DFT results

LaCrAsO (P4/nmm) | r²SCAN | cell volume per atom 18.9 A^3/atom [experiment: volume = 18.34 Å³/atom (300 K, diffraction)]